Simulation summary

Al2 Mo1 Ni1 (Fm-3m), +1% biaxial strain in the (001) plane / DFT-HSE06 / mean atomic volume 13.5 A^3/atom
Al2Ga2P3As (Fmm2) / MACE-MPA-0 (machine-learned potential) / mean atomic volume 21.5 A^3/atom
As2 H4 Ni1 O8 (P2/c) / r2SCAN+U / mean atomic volume 10.3 A^3/atom
F2 N2 Sn1 (Cm) / r2SCAN+rVV10 / mean atomic volume 19.1 A^3/atom
Na4 P2 Se6 (P-1) / r2SCAN+rVV10 / mean atomic volume 26.0 A^3/atom
Se6 Sn5 (C2/m) / r2SCAN+rVV10 / mean atomic volume 27.0 A^3/atom
Al2 Mn1 Ti1 (Cmcm) / DFT-r2SCAN / mean atomic volume 15.7 A^3/atom
C2 F6 Hg1 O6 S2 (R-3) / HSE06+D3 / mean atomic volume 14.4 A^3/atom
KTlPb2Br6 (R3) / MACE-MPA-0 (machine-learned potential) / mean atomic volume 40.2 A^3/atom
S2 Ta1 (P21/m) / rev-vdW-DF2 / mean atomic volume 19.3 A^3/atom; vs measured: S2 Ta1 (Fmm2): volume = 35.06 Å³/atom (diffraction)
Ca2 Co1 F8 Sr1 (P2/m) / r2SCAN+U / mean atomic volume 13.3 A^3/atom
Ba1 La5 Zn4 (P4/mmm) / DFT-r2SCAN / mean atomic volume 30.9 A^3/atom
As1 In6 P4 Sb1 (P3m1), at 6 GPa / PET-OMat-S (machine-learned potential) / mean atomic volume 25.9 A^3/atom
Al5 Co1 (I4/mcm) / DFT-r2SCAN / mean atomic volume 15.3 A^3/atom
C1 Si7 (Pmm2) / GFN1-xTB (tight binding) / mean atomic volume 18.8 A^3/atom
ordered PbS0.5Te0.5 (C2/m) / SevenNet-l3i5 (machine-learned potential) / mean atomic volume 30.9 A^3/atom
As1 Na3 S4 (Pmn21) / DFT-r2SCAN / mean atomic volume 27.0 A^3/atom
ordered Ge0.75Si0.25 (Pmma), +3% biaxial strain in the (010) plane / rVV10 / mean atomic volume 24.4 A^3/atom
Au6 Cu1 Mg3 (P21/m) / DFT-r2SCAN / mean atomic volume 16.8 A^3/atom
Nb1 W1 (Cmmm) / DFT-r2SCAN / mean atomic volume 16.8 A^3/atom
MgAg5Hg2 (Pbam) / BEEF-vdW / mean atomic volume 19.9 A^3/atom
InGa3Al4As8 (C2) / DFT-PBEsol / mean atomic volume 23.5 A^3/atom
Mg2 Mo4 Ni1 Rh5 (I4/mmm) / DFT-r2SCAN / mean atomic volume 14.4 A^3/atom
Ca2 Co1 Fe3 P2 Si2 (C2) / MACE-MPA-0 (machine-learned potential) / mean atomic volume 14.8 A^3/atom
Ca1 Na2 Te4 U1 (P2/m) / r2SCAN+rVV10 / mean atomic volume 31.9 A^3/atom
AsOF (Cc) / SevenNet-0+D3(BJ) (machine-learned potential) / mean atomic volume 16.1 A^3/atom
Fe3 Mn3 Ni1 Pd1 (Cmcm), at 1.5 GPa / SevenNet-0 (machine-learned potential) / mean atomic volume 12.5 A^3/atom
CsKWF6 (P-31c) / r2SCAN+U / mean atomic volume 22.8 A^3/atom
Ca1 O9 Sr2 Ti3 (Fmm2) / DFT-r2SCAN / mean atomic volume 11.7 A^3/atom
Ni20 P6 Ti3 (R3m) / DFT-r2SCAN / mean atomic volume 11.5 A^3/atom
Zn3P2O8 (P-1) / SevenNet-l3i5 (machine-learned potential) / mean atomic volume 11.8 A^3/atom; vs measured: Zn3P2O8 (C2/c): volume = 12.80 Å³/atom (diffraction)
Sn2P2Se6 (P21/c) / r2SCANh / mean atomic volume 27.1 A^3/atom; vs measured: volume = 25.23 Å³/atom (diffraction)